| compound | space group | system | theory | remark | result | measured |
|---|---|---|---|---|---|---|
| MnRhGe | Pnma | - | DFT (r2SCAN) | - | net magnetization 1.31 μB per atom | - |
| hcp Cd | P6$_{3}$/mmc | +1.5% biaxial strain in the (10-10) plane, other dimensions held | DFT (PBEsol) | - | ρ(300 K) 10.4 μΩ cm | unstrained Cd (P63/mmc): resistivity = 6.8 μΩ cm (polycrystal, 273 K, handbook value) |
| Zr$_{2}$Ni | I4/mcm | at 1.5 GPa | DFT (PBEsol) | - | e-ph resistivity at 300 K (I ∥ ab) 60.75 μΩ cm; c-axis electron-phonon resistivity at 300 K 68.94 μΩ cm; electron-phonon coupling constant λ 0.729; average distance an electron travels between collisions at 300 K 2.376 nm | - |
| L11 PtCu | R-3m | +3% uniaxial strain along [0001] | DFT (PBE) | - | atomic volume 14.2 Å^3/atom | - |
| Li$_{2}$AgIn | F-43m | - | DFT (LDA) | - | atomic volume 16.2 Å^3/atom | volume = 17.74 Å³/atom (diffraction) |
| ScInGaN$_{3}$ | P3m1 | - | DFT (PBEsol) | - | low-frequency dielectric constant 46.5 | - |
| Na3As-type Na$_{3}$Sb | - | (0001) facet, 4.8 Å film | PBE+D3(BJ) | - | calculated energy gap 0.65 eV | Na3Sb (hexagonal, Na3As type, P63/mmc): band gap = 1.1 eV (n-type) |
| HfSnF$_{6}$ | Fm-3m | - | DFT (r2SCAN) | - | crystallographic density D$_{x}$ 4.00 g/cm³; cohesive energy of the solid 5.24 eV/atom | - |
| wurtzite BP | P6$_{3}$mc | - | rSCAN | - | atomic volume 11.6 Å^3/atom | BP (F-43m): volume = 11.68 Å³/atom (diffraction) |
| PaPt5 | F-43m | - | DFT (r2SCAN) | - | ρ$_{ph}$(300 K) along the best-conducting direction (r2SCAN) 35.36 μΩ cm | - |
| K$_{2}$SiF$_{6}$ | P-3m1 | - | hybrid DFT (HSE06) | - | atomic volume 14.0 Å^3/atom | K2SiF6 (Fm-3m): volume = 14.99 Å³/atom (diffraction) |
| LaRu$_{2}$Si$_{2}$ | Fmmm | - | optB88-vdW | - | electronic density of states near the Fermi level (within about 0.4 eV) 0.472 states/eV per atom | - |
| AlB2N2P | P3m1 | - | PET-OMat-S (machine-learned potential) | - | softest optical mode frequency at q = 0 (negative if unstable) 130.4 1/cm | - |
| RbScO$_{2}$ | R-3m | - | r2SCAN+rVV10 | - | crystallographic density D$_{x}$ 4.66 g/cm³; E$_{compound}$ − E$_{competing}$ phases -44 meV/atom; cohesive energy of the solid 5.69 eV/atom | - |
| α-NaCoO$_{2}$ | - | +1% biaxial strain in the (0001) plane, other dimensions held | LDA (VWN) | doubtful | hole effective mass (harmonic mean over directions) 3.659 mₑ | - |
| Y3PtTeI2 | R3m | - | r2SCAN+rVV10 | - | crystallographic density D$_{x}$ 6.47 g/cm³; E$_{compound}$ − E$_{competing}$ phases 47 meV/atom; cohesive energy of the solid 4.95 eV/atom; density of states at the Fermi energy 0.57 per eV per atom | - |
| Cs2AlIO6 | Fm-3m | - | r2SCAN+rVV10 | - | formation energy from the elements -1.20 eV/atom | - |
| HfSn$_{2}$S$_{5}$Se | Cm | 2D sheet, 2 layers | PET-OMAD-S+D3(BJ) (machine-learned potential) | - | cleavage energy 0.55 J m⁻² | - |
| Cu3PSe4 | Pmn21 | - | hybrid DFT (HSE06) | - | calculated energy gap 1.07 eV | band gap = 1.35 eV (optical band gap) |
| LiB$_{13}$C$_{2}$ | Imma | - | DFT (r2SCAN) | without LO-TO splitting | ω$_{max}$(Γ) 1674 1/cm | - |
| Y$_{4}$Nb$_{3}$VO$_{16}$ | P-4 | - | r2SCAN+rVV10 | - | formation energy from the elements -3.46 eV/atom | - |
| CrOF$_{3}$ | Cm | - | r2SCAN+U | - | formation energy from the elements -2.10 eV/atom | - |
| Ni4GeSi | P21/m | no spin | DFT (r2SCAN) | - | shear elastic modulus 60 GPa; modulus of elasticity 163 GPa | - |
| BaCu2O2 | I4/mmm | - | DFT (PBEsol) | - | atomic volume 13.4 Å^3/atom | BaCu2O2 (I41/amd): volume = 16.48 Å³/atom (diffraction) |